composition & method & cell volume V [Å³] \\
\hline
YbH9C5N2O8 (C2, 50 atoms per cell, 293 K, diffraction) & experiment & 485 \\
SiH (P-3m1, Z = 2, diffraction) & experiment & 68.6 \\
Al3Zr (L12 (Cu3Au type), Pm-3m, 4 atoms per cell, metastable phase) & experiment & 66.43 \\
CuEuO2 (delafossite, R-3m, hexagonal axes, Z = 3) & experiment & 195 \\
AsH9N2O4 (P21/c, Z = 4, 293 K, diffraction) & experiment & 576.9 \\
KReO4 (I41/a, 24 atoms per cell, powder XRD) & experiment & 408.7 \\
V (bcc, Im-3m, 2 atoms per cell) & experiment & 27.68 \\
La5AgPb3 (P63/mcm, Z = 2, powder X-ray diffraction) & experiment & 570.1 \\